Task: estimate the SevenNet-l3i5 (machine-learned potential) result for NbCo6Ni5 in Cmmm.
Answer: atomic volume 11.4 Å³ per atom

Q: What does r²SCAN+U give for Al<sub>3</sub>MoO<sub>6</sub> in R-3?
A: The net spin moment is 0.00 μB/atom.

Q: What does r²SCAN+U give for MnV<sub>2</sub>SbO<sub>8</sub> in Cmmm?
A: The calculated smallest valence-to-conduction band separation at the same k-point is 0.79 eV and the calculated band gap including spin-orbit coupling is 0.49 eV.

Q: What does r²SCAN+U give for Na<sub>2</sub>CeCrF<sub>8</sub> in P-1?
A: The net spin moment is 0.33 μB/atom.

Q: What does r²SCAN give for Li<sub>3</sub>Sc<sub>2</sub>NpSe<sub>6</sub> in C2/m?
A: The energy above the ground-state hull is 17 meV/atom, the cohesive energy per atom is 4.48 eV/atom, the ρ<sub>calc</sub> is 5.16 g/cm^3 and the formation energy with SOC is -1.775 eV/atom.

Task: estimate the r²SCAN+U result for tetragonal RbK2Mn2F7 in I4/mmm, #139.
Answer: DOS effective mass m<sub>d</sub>* of the conduction band 0.53 m0, effective density of states in the conduction band at 300 K 9.7e+18 cm^-3, E(next same-spin CB) − E(lowest CB) 1.34 eV, hole effective mass m<sub>h</sub>* 38 m0, hole density-of-states effective mass 26 m0 and effective density of states for holes at T = 300 K 3.4e+21 cm^-3

Q: What does PET-OMAD-S (machine-learned potential) give for Sr<sub>2</sub>MgAlIn<sub>2</sub> in Cm?
A: The atomic volume is 27.9 Å³ per atom.

Q: What does r²SCAN+rVV10 with HSE06 band edges give for monolayer GeS on CuZn(110) (remark: this method failed a lab check: a barrier's change between two contacts, against spectra)?
A: The Schottky barrier height for electrons is 1.05 eV and the Schottky barrier height for holes is 1.35 eV.

Q: What does r²SCAN give for Y<sub>3</sub>Ni<sub>7</sub>Cu<sub>2</sub> in R-3m?
A: The unscreened Drude plasma energy is 2.68 eV, the lowest of the three principal unscreened plasma energies is 2.61 eV, the lowest plasmon energy ħω_pl is 10.24 eV, the Q<sub>LSP</sub> (−ε′/ε″) at 633 nm is 0.39, the percentage of solar radiation absorbed by an opaque slab is 36 % and the visible light transmittance of a 10 nm film is 24 %.

Q: What does r²SCAN with spin–orbit coupling give for AsSCl in P21/c?
A: The magnitude of the valence-band spin splitting is 0.00 meV, the spin-splitting parameter α of the valence band is 0.00 eV Å, the conduction-band spin splitting Δ<sub>c</sub> is 0.00 meV and the conduction band spin splitting parameter α<sub>c</sub> is 0.00 eV Å.

Task: estimate the r²SCAN result for ZrTa<sub>2</sub>N in P4/nmm.
Answer: plasma frequency ω<sub>p</sub> 4.53 eV, rms electron group velocity at E<sub>F</sub> 4.38 ×10⁵ m/s, interconnect figure of merit ρλ 11.6 ×10⁻¹⁶ Ω m², lowest free-carrier plasma energy 3.84 eV, Drude plasma energy (maximum over directions) 4.83 eV and resistivity × MFP along the best axis 10.6 ×10⁻¹⁶ Ω m²

Q: What does rev-vdW-DF2 give for Hf<sub>2</sub>TaSe<sub>3</sub>Te<sub>3</sub> in P3m1?
A: The atomic volume is 26.1 Å³ per atom.

Q: What does r²SCAN+rVV10 with HSE06 band edges give for Se-site As in CsGaSe<sub>3</sub> in P2<sub>1</sub>/c (4e site (0.05, 0.68, 0.86))?
A: The ε(+1/0) − E<sub>v</sub> is 0.74 eV, the E<sub>c</sub> − ε(+1/0) is 1.99 eV, the ε(0/−1) − E<sub>v</sub> is 0.90 eV and the E<sub>c</sub> − ε(0/−1) is 1.83 eV.

Q: What does SevenNet-0+D3(BJ) (machine-learned potential) give for IrSnS in P2<sub>1</sub>/c?
A: The atomic volume is 18.6 Å³ per atom.

Task: estimate the r²SCAN result for SrTe2 in I4/mcm.
Answer: lattice contribution to the thermal conductivity along a at 300 K (Boltzmann transport, r2SCAN functional) 1.78 W m⁻¹ K⁻¹, κ<sub>L</sub> along b at 300 K (r2SCAN, phonon BTE) 1.78 W m⁻¹ K⁻¹, lattice thermal conductivity κ<sub>L</sub> in the c direction at 300 K from the phonon BTE with the r2SCAN functional 1.49 W m⁻¹ K⁻¹, thermal-conductivity-weighted median phonon mean free path at 300 K from r2SCAN BTE calculations 12.1 nm, κ<sub>L</sub> (avg., isotopically pure, 300 K, r2SCAN-BTE) 1.70 W m⁻¹ K⁻¹ and four-phonon contribution to the total scattering rate of heat-carrying phonons at 300 K (BTE, r2SCAN) 8.4 %

Q: What does r²SCAN+U give for NiFe<sub>5</sub>(PO<sub>4</sub>)<sub>6</sub> in P1?
A: The energy above the ground-state hull is 71 meV/atom and the ρ<sub>calc</sub> is 3.54 g/cm^3.

Task: estimate the r²SCAN result for Ni<sub>2</sub>AuGa<sub>2</sub> in P4/mbm.
Answer: compression modulus 163 GPa

Q: What does r²SCAN give for Ca<sub>2</sub>PdIn<sub>6</sub> in P-3m1?
A: The electric field gradient V<sub>zz</sub> at Ca is 1.18 ×10²¹ V/m², the EFG asymmetry (Ca) is 0.00, the modulus of the calcium nuclear quadrupole coupling e²Qq/h is 1.16 MHz, the highest pure quadrupole resonance frequency of calcium is 0.249 MHz, the electric field gradient V<sub>zz</sub> at In is -4.61 ×10²¹ V/m² and the EFG asymmetry (In) is 0.66.

Q: What does r²SCAN give for Pd8Cu2Bi in C2/m?
A: The per-atom electron population of the occupied Bi(6p) states is 2.9 and the bismuth 6p band centre (filled states only, Fermi level at zero) is -4.57 eV.

Q: What does r²SCAN give for rubidium barium phosphate in Pnma?
A: The elastic stiffness C11 is 96.4 GPa, the elastic stiffness C12 is 40.5 GPa, the elastic stiffness C13 is 36.8 GPa, the elastic stiffness C22 is 108 GPa, the elastic stiffness C23 is 40.4 GPa and the elastic stiffness C33 is 95.8 GPa.

Q: What does r²SCAN+rVV10 give for Mo0.75W0.25Se2 on GeSe?
A: The interlayer adhesion energy is 20.1 meV/Å², the d<sub>int</sub> is 3.35 Å and the interface dipole (ID) is -0.00625 eV.

Q: What does r²SCAN+rVV10 give for triclinic CeAg2CuCl8 in P-1, #2?
A: The energy above the ground-state hull is 42 meV/atom, the cohesive energy per atom is 3.46 eV/atom and the ρ<sub>calc</sub> is 4.05 g/cm^3.

Q: What does HSE06 with spin–orbit coupling give for holes in MgBeSi2As4 in I-4?
A: The thermoelectric power at 300 K and a carrier density of 1e+18 cm⁻³ is 487 μV/K, the thermoelectric power at 300 K and a carrier density of 1e+19 cm⁻³ is 293 μV/K, the thermoelectric power at 300 K and a carrier density of 1e+20 cm⁻³ is 131 μV/K and the thermoelectric power at 300 K and a carrier density of 1e+21 cm⁻³ is 50 μV/K.

Task: estimate the HSE result for an O-site vacancy in MgGeTeO<sub>6</sub> in P-31c (remark: further charges may be stable).
Answer: ε(+2/+1) − E<sub>v</sub> 1.89 eV, E<sub>c</sub> − ε(+2/+1) 2.84 eV, ε(+1/0) − E<sub>v</sub> 2.17 eV and E<sub>c</sub> − ε(+1/0) 2.56 eV

Q: What does r²SCAN give for rock-salt indium nitride (ε_[110] = -1.5%, uniaxial) (remark: without LO-TO splitting)?
A: The ω<sub>max</sub>(Γ) is 309 cm⁻¹.
Measurements on InN (F-43m) find a highest zone-centre phonon of 457 cm⁻¹ (film, Raman scattering).

Task: estimate the r²SCAN result for Sc<sub>14</sub>Ni<sub>3</sub>Ga<sub>3</sub> in P4<sub>2</sub>/nmc.
Answer: formation enthalpy -0.43 eV/atom

Task: estimate the r²SCAN result for CaAgSi in P-6m2.
Answer: calculated bandgap energy 0.00 eV

Q: What does r²SCAN give for strontium aluminosilicate in P-3c1?
A: The formation enthalpy is -3.26 eV/atom.

Task: estimate the GW (G₀W₀@r²SCAN) result for Ag2GeTe2O in Cmc21.
Answer: calculated bandgap energy 0.66 eV

Q: What does r²SCAN give for Tl<sub>2</sub>Mn<sub>3</sub>S<sub>6</sub> in C2/m?
A: The magnitude of m<sub>s</sub>(Mn) with SOC is 3.60 μ_B and the total spin magnetic moment with spin-orbit coupling is 10.98 μB per formula unit.

Q: What does r²SCAN with HSE06 band edges give for Co on Ta's site in Ba2InTaO6 in Fm-3m?
A: The unpaired electron count at charge +3 is 3, the unpaired electron count at charge +1 is 3, the unpaired electron count at charge 0 is 2, the unpaired electron count at charge -1 is 1, the unpaired electron count at charge -3 is 3 and the unpaired electron count at charge -4 is 2.

Q: What does r²SCAN give for Rh<sub>2</sub>Ge in Pnma?
A: The Eliashberg coupling constant λ is 0.48, the share of the total EPC constant due to the three lowest-frequency phonon branches is 16 %, the superconducting T<sub>c</sub> is 0.96 K, the anisotropic superconducting transition temperature is 1.1 K, the superconducting transition temperature from the McMillan formula is 1.1 K and the Allen–Dynes T<sub>c</sub> is 1.1 K.